First-principles data

BaPuF5 (P4/mmm, no. 123)
functional: r2SCAN+U
hull distance: 3 meV per atom
mass density: 7.46 g/cm^3

TiReSTe3 (P3m1, no. 156)
functional: DFT-HSE06
N(E) within ~0.2 eV of EF: 0.456 states/eV per atom

Fr2NaAlAs2 (Ibam, no. 72)
functional: r2SCAN+rVV10
formation enthalpy: -0.71 eV per atom

BiMgO(PO4) (P21/c, no. 14)
functional: r2SCAN shifted to the HSE06 gap + SOC
refractive index in the long-wavelength limit: 1.89
clamped-ion dielectric permittivity ε(∞): 3.59
index of refraction at 589 nm: 1.94
Δn (long-wavelength limit): 0.056
birefringence at a wavelength of 589 nm: 0.061
Abbe number Vd: 31

SrAl2Ge2O8 (P-3, no. 147), conduction electrons
functional: r2SCAN + SOC
Seebeck coefficient (1e+18 cm⁻³ doping, 300 K): -390 μV K⁻¹
Seebeck coefficient (1e+19 cm⁻³ doping, 300 K): -201 μV K⁻¹
Seebeck coefficient (1e+20 cm⁻³ doping, 300 K): -62 μV K⁻¹

Ba2Pt3Sn4Ge (P-4m2, no. 115)
functional: DFT-r2SCAN
mean Bader effective charge QB of Ba: 1.29 e
mean Bader effective charge QB of Pt: -1.28 e
mean Bader effective charge QB of Sn: 0.42 e
mean Bader effective charge QB of Ge: -0.41 e

CaCu4Si3 (P4/mmm, no. 123)
functional: DFT-r2SCAN
PDOS(EF) of calcium 3d orbitals per eV per atom of Ca: 0.31
PDOS(EF) of copper 3d orbitals per eV per atom of Cu: 0.14
PDOS(EF) of silicon 3p orbitals per eV per atom of Si: 0.45

Ba2CaScTi2O9 (P-3m1)
functional: DFT (LDA)
N(E) within ~0.4 eV of EF: 0.486 states/eV per atom

K3OsO4(OH)2 (P21/m, no. 11)
functional: DFT-r2SCAN
depth of the other spin channel's band edge below the valence band maximum: 1.38 eV
onset of opposite-spin states above the bottom of the conduction band: 0.16 eV

Sc2Nb2C3 (C2/m, no. 12)
functional: DFT-r2SCAN
second-order elastic constant C44: 137 GPa
second-order elastic constant C55: 125 GPa
second-order elastic constant C66: 117 GPa
second-order elastic constant C15: 54.6 GPa
second-order elastic constant C25: 2.3 GPa
second-order elastic constant C35: 44.8 GPa

Ba2SrSb2 (P-3m1)
functional: r2SCAN+rVV10
bulk modulus divided by modulus of rigidity: 2.35
vl: 3.12 km s⁻¹
transverse sound velocity: 1.63 km s⁻¹
average elastic wave velocity vm: 1.82 km s⁻¹
TD: 156 K
κph,min: 0.29 W/mK

RbCdCl3 (Pnma, no. 62), Cd_i
functional: DFT-HSE06
remark: further charges may be stable
charge-state transition level (2+/0) referenced to the VBM: 3.22 eV
charge-state transition level (2+/0) under the CBM: 1.90 eV

CaCu3O4 (Cmmm, no. 65), Sb_Ca, 1 in 4
functional: DFT-PBEsol
remark: doubtful
energy of substitution: 4.37 eV

Sc2C(10-10)/AlN(11-20) interface, coincidence cell 2
functional: r2SCAN+rVV10
remark: this method failed a lab check: work of separation
W_sep: 2.23 J m-2

HfAg4Zn5 (P4/mmm, no. 123), (110) surface plane, 8.7 Å film
functional: DFT-HSE06
remark: doubtful: it includes the strain energy of another functional's geometry
surface energy σ: 1.12 J m-2

La6C3F2 (C2/m)
functional: DFT-r2SCAN
G-modulus: 33.9 GPa
Young's modulus (Y): 86.6 GPa
Poisson's ratio σ: 0.28
mass density: 6.32 g/cm^3
bulk modulus (K): 63.8 GPa
elastic anisotropy index Aᵁ: 0.32

Ag3Ge2 (Cmcm, no. 63)
functional: DFT-r2SCAN
V/N: 20.2 Å^3/atom

Hf4AlAs (I422, no. 97)
functional: DFT-r2SCAN
average Bader volume of Hf: 18.6 Å^3
average Bader volume of Al: 18.0 Å^3
average Bader volume of As: 23.8 Å^3

Ti7Rh (Immm, no. 71)
functional: DFT-r2SCAN
shortest Ti–Rh bond length: 2.60 angstrom
shortest Ti–Ti bond length: 2.77 angstrom

RbCoPuCl6 (P312, no. 149)
functional: r2SCAN+U
formation enthalpy: -1.94 eV per atom

Ga4SnO7 (Pmn21, no. 31), V_O, site 4b at 0.14 0.18 0.65, in the growth that favours it most
functional: r2SCAN with HSE06 band edges
remark: further charges may be stable
formation energy with the Fermi level at midgap: 0.45 eV

Na2SrCaCl6 (R3, no. 146)
functional: r2SCAN+rVV10 shifted to the HSE06 gap
photon energy at which the direct absorption coefficient reaches 1 μm⁻¹: 6.93 eV
theoretical absorption edge offset above Eg: 0.05 eV
photon energy at which the direct absorption coefficient reaches 10 μm⁻¹: 7.58 eV
absorption coefficient at 589 nm from direct transitions: 0.00 per μm
photovoltaic efficiency limit of a 0.5 μm film from direct optical transitions: 0.0 %

La7Rh3 (P63mc, no. 186)
functional: DFT-r2SCAN
electron-phonon coupling parameter λep: 0.87
share of the total EPC constant due to the three lowest-frequency phonon branches: 10 %
superconducting critical temperature Tc: 3.6 K
Tc^aniso: 3.5 K
McMillan Tc: 3.7 K
Tc (Allen-Dynes): 3.9 K
expt.: electron–phonon coupling constant 0.64 (by McMillan's formula, McMillan formula from Tc and heat-capacity Debye temperature), superconducting temperature 2.58 K (D10_2)

Pd4Cu5Ag (P4/mmm)
functional: DFT-r2SCAN
imaginary part of the dielectric constant due to interband transitions at 0.5 eV: 18
imaginary part of the dielectric constant due to interband transitions at 0.75 eV: 24
imaginary part of the dielectric constant due to interband transitions at 1 eV: 37
imaginary part of the dielectric constant due to interband transitions at 1.25 eV: 33
imaginary part of the dielectric constant due to interband transitions at 1.5 eV: 25
imaginary part of the dielectric constant due to interband transitions at 2 eV: 17

C14H16N4O4Sn (P-1, no. 2)
functional: r2SCAN+rVV10
electric field gradient Vzz at Sn: -54.0 ×10²¹ V/m²
quadrupole asymmetry parameter for tin: 0.21

ordered Hf0.5Zr1.5C (P-3m1, no. 164)
functional: DFT-PBEsol
V/N: 16.7 Å^3/atom

BaAgCuCl5 (C2/c)
functional: r2SCAN+rVV10
formation enthalpy: -1.54 eV per atom

CaYPt2 (P4/mmm, no. 123), (110) surface plane, 4.9 Å film
functional: DFT-r2SCAN
surface energy σ: 0.95 J m-2

YBiOSe2 (P4/nmm, no. 129)
functional: r2SCAN+rVV10 shifted to the HSE06 gap
theoretical absorption edge offset above Eg: 0.03 eV
photon energy at which the direct absorption coefficient reaches 10 μm⁻¹: 1.42 eV
photovoltaic efficiency limit of a 0.5 μm film from direct optical transitions: 30.3 %

Fe2RhCu (P4/mmm, no. 123)
functional: DFT-r2SCAN
mean Bader effective charge QB of Fe: 0.43 e
mean Bader effective charge QB of Rh: -0.72 e
mean Bader effective charge QB of Cu: -0.15 e

AgBiSF2 (Cmcm, no. 63)
functional: DFT-r2SCAN
electric field gradient Vzz at Ag: -24.5 ×10²¹ V/m²
quadrupole asymmetry parameter for silver: 0.02
electric field gradient Vzz at Bi: 38.4 ×10²¹ V/m²
quadrupole asymmetry parameter for bismuth: 0.86
Bi quadrupolar coupling constant CQ (absolute value): 392 MHz
frequency of the uppermost Bi NQR line: 61.2 MHz

monoclinic ZrO2 (P21/c, no. 14), V_O–Cl_O complex
functional: DFT-HSE06
remark: shallow levels aren't counted
lowest stable charge state: -2 e